First-principles data

Q: What does PET-OMat-S (machine-learned potential) give for CuAlTe2 (I-42d) (-2.4% biaxial strain in the (001) plane)?
A: The lowest zone-center optical phonon frequency (negative if imaginary) is 49.77 cm-1.

As measured, unstrained KBe2BO3F2 (R32) has an optical gap of 8.45 eV (UV absorption edge).
Task: estimate the PBEsol+D3(BJ) result for rhombohedral KBe₂BO₃F₂ (R32, rhombohedral) (-2.25% biaxial strain in the (10-10) plane).
Answer: calculated band gap 6.39 eV